{"formula": "C6H13Cl2NO", "sg": "P-1", "experiment": "volume = 9.72 Å³/atom (200 K, diffraction)", "xc": "r²SCAN+rVV10", "volume [A^3/atom]": 9.2}
{"formula": "BaMg₂Sb₂", "sg": "#164", "case": "barium vacancy (VBa), at the allowed chemical potentials that minimize its formation energy", "xc": "r²SCAN+rVV10 with HSE06 band edges", "formation energy (charge +2, Fermi level at VBM) [eV]": 2.71, "formation energy (charge 0, Fermi level at VBM) [eV]": 2.20, "formation energy (charge -1, Fermi level at VBM) [eV]": 2.23, "formation energy (charge -2, Fermi level at VBM) [eV]": 2.35}
{"formula": "BiMgF₆", "sg": "#163", "xc": "r²SCAN", "electron eff. mass (ab plane) [mₑ]": 2.7, "electron m* (∥ c) [mₑ]": 1.3}
{"formula": "InGa₂BAs₄", "sg": "#160", "case": "biaxially strained by -1.6% in the (0001) plane", "xc": "PET-MAD-S 1.6 (machine-learned potential)", "lowest q = 0 optical phonon frequency ν_opt (minus sign if imaginary) [cm-1]": 43.07}
{"formula": "Sr3(BO3)P", "sg": "P63/mmc", "case": "at 600 K", "xc": "r²SCAN", "third-order anharmonic force in classically sampled thermal configurations as a percent of the harmonic force": 20, "percentage of the inverse lifetime of heat-carrying phonons due to four-phonon collisions": 12, "percentage contribution of tunneling to thermal conductivity": 16}
{"formula": "Bi₂MgSe₄", "sg": "#166", "xc": "r²SCAN+SOC", "remark": "The undoped crystal's own electrons and holes change the coefficient by 10 μV/K or more up to 10¹⁸ per cm³ at 600 K and up to 10¹⁹ at 900 K, and the second set's often at heavier doping and lower temperature too. Those values, of which some even have their sign reversed, hang on the gap, and on giving electrons and holes the same relaxation time. r2SCAN usually makes a gap too narrow. HSE06 gives these bands a gap of 0.51 eV", "intrinsic electrical conductivity in the a direction divided by the relaxation time at room temperature [×10¹⁸ per Ω m s]": 0.00055, "intrinsic electrical conductivity in the a direction divided by the relaxation time at 600 K [×10¹⁸ per Ω m s]": 0.065, "intrinsic electrical conductivity in the a direction divided by the relaxation time at 900 K [×10¹⁸ per Ω m s]": 0.41, "σcc/τ at zero doping and T = 300 K [×10¹⁸ per Ω m s]": 0.00028, "σcc/τ at zero doping and T = 600 K [×10¹⁸ per Ω m s]": 0.027, "σcc/τ at zero doping and T = 900 K [×10¹⁸ per Ω m s]": 0.14}
{"formula": "ZrSi₂/AlAs(001) stack", "xc": "r²SCAN", "specific interfacial energy [J/m²]": 0.05}
{"formula": "C₆H₁₅F₄NS", "sg": "#2", "xc": "r²SCAN+rVV10", "unsigned quadrupole coupling constant (QCC) of S [MHz]": 22.4, "highest-frequency S NQR line [MHz]": 11.3}
{"formula": "Na₂YRhO₄", "sg": "#10", "xc": "r²SCAN", "electron DOS effective mass [mₑ]": 3.0, "electron effective density of states (Nc) at room temperature [cm^-3]": 1.3e+20, "spacing of the two lowest CBs [eV]": 0.76, "effective hole mass [mₑ]": 2.4, "DOS effective mass m*_DOS (holes) [mₑ]": 3.7, "effective density of states for holes at room temperature [cm^-3]": 1.8e+20}
{"formula": "Y4CoSe3", "sg": "P2/c", "xc": "r²SCAN shifted to the HSE06 gap", "refractive index in the long-wavelength limit": 4.02, "ε∞": 16.1, "RI at 589 nm": 3.08, "optical birefringence (λ → ∞)": 0.339, "optical birefringence at 589 nm": 0.833, "direct-transition absorption onset at α = 1 × 10⁴ cm⁻¹ [eV]": 0.64}
{"formula": "Ba₄Mg₄AlGa₃", "sg": "#107", "xc": "PET-OMat-S (machine-learned potential)", "volume [A^3/atom]": 31.4}
{"formula": "cuprite (Cu₂O)", "case": "magnesium–zinc complex (MgCu–ZnCu)", "xc": "r²SCAN", "remark": "the host may rearrange around Mg_Cu–Zn_Cu(+1)", "transition level ε(2+/+) measured from the VBM [eV]": -0.37}
{"formula": "filled skutterudite CeOs₄P₁₂", "experiment": "optical gap = 0.3 eV (filled skutterudite, optical)", "xc": "r²SCAN0", "calculated electronic band gap [eV]": 0.00}
{"formula": "beta-Li₃BN₂", "case": "magnesium replacing lithium (MgLi), Wyckoff 4e, fractional coordinates (0.24, 0.21, 0.31), defect formation energy minimized over allowed chemical potentials", "xc": "r²SCAN with HSE06 band edges", "formation energy (charge +1, Fermi level at VBM) [eV]": -2.51}
{"formula": "GeOCl2", "sg": "Pnna", "xc": "r²SCAN+rVV10", "conduction-band effective mass [mₑ]": 0.72}
{"formula": "Ti₆InBi", "sg": "#38", "xc": "r²SCAN", "volume [A^3/atom]": 18.5}
{"formula": "W₂O₃(PO₄)₂", "sg": "#62", "case": "copper interstitial defect (Cuᵢ)", "xc": "HSE06", "remark": "further charges may be stable", "transition level ε(2+/+) measured from the VBM [eV]": 2.22, "transition level ε(2+/+) measured down from the CBM [eV]": 1.74}
{"formula": "V₂OF₇", "sg": "#7", "xc": "r²SCAN+U+rVV10", "volume [A^3/atom]": 11.5}
{"formula": "Bi17W3O34", "sg": "P1", "xc": "r²SCAN+U shifted to the HSE06 gap", "calculated absorption edge offset above Eg [eV]": 0.52, "direct-transition absorption onset at α = 10 × 10⁴ cm⁻¹ [eV]": 3.61, "direct-transition absorption coefficient α(589 nm) [per μm]": 2.8, "photovoltaic efficiency limit of a 0.5 μm film from direct optical transitions [%]": 16.1}
{"formula": "SrLaPS", "sg": "#160", "xc": "r²SCAN+rVV10 shifted to the HSE06 gap", "calculated absorption edge offset above Eg [eV]": 0.25, "direct-transition absorption onset at α = 10 × 10⁴ cm⁻¹ [eV]": 2.08, "direct-transition absorption coefficient α(589 nm) [per μm]": 11, "photovoltaic efficiency limit of a 0.5 μm film from direct optical transitions [%]": 22.8}
{"formula": "Ti₂Mn₂Pd₃Bi", "sg": "#129", "xc": "r²SCAN", "net spin moment [μB per atom]": 0.24}
{"formula": "KLiZrTe₃", "sg": "#11", "xc": "HSE06", "calculated Eg^dir [eV]": 0.92, "calculated band-gap energy (incl. SOC) [eV]": 0.64, "calculated min. direct gap (incl. SOC) [eV]": 0.64}
{"formula": "KCrGeS₃", "sg": "#11", "xc": "r²SCAN", "average spin moment per Cr atom including induced moments [μ_B]": 3}
{"formula": "Ba₂Se₇O₁₆", "sg": "#1", "xc": "r²SCAN", "incompressibility [GPa]": 13}
{"formula": "Ag₀.₂₅Cu₀.₇₅GaS₂", "sg": "#122", "case": "random alloy", "xc": "HSE06", "calculated electronic band gap [eV]": 2.09}
{"formula": "tetragonal NaTaO₃", "sg": "#127", "xc": "r²SCAN", "conduction-band effective mass [mₑ]": 0.46}
{"formula": "TlAgI₂", "sg": "#140", "xc": "r²SCAN", "electronic part of the relative permittivity at the r²SCAN level": 6.10}
{"formula": "a-Sn₀.₇Nb₀.₃O₂.₁₅/InP insulator-semiconductor interface", "xc": "dielectric-dependent PBE0", "remark": "a learned potential made the glass; this method failed its lab check", "calculated energy gap of the insulator [eV]": 4.280}
{"formula": "TiSiO₄", "sg": "#65", "xc": "PET-OMAD-S (machine-learned potential)", "Voigt–Reuss–Hill shear modulus [GPa]": 145.1, "Hill Young's modulus EH [GPa]": 363.9, "νH": 0.254, "polycrystalline longitudinal sound velocity [km s⁻¹]": 10.16, "polycrystalline transverse sound velocity [km s⁻¹]": 5.834, "Debye temperature (elastic) [K]": 924.5}
{"formula": "CsPbCrCl6", "sg": "P312", "xc": "r²SCAN+SOC", "magnetic anisotropy energy (MAE) [meV per magnetic atom]": 0.019}
{"formula": "PuMnAl₂", "sg": "#63", "xc": "r²SCAN", "net spin moment [μB per atom]": 0.74}
{"formula": "BeZnSi2As4", "sg": "I-4", "case": "(001) surface, ending in half a plane of ZnSi over 2 As", "xc": "r²SCAN", "averaged surface energy E_surf [J/m²]": 1.11, "depth of empty surface states below the conduction band minimum [eV]": 0.77, "mean surface stress (fxx + fyy)/2 (tension positive) [N/m]": 1.5}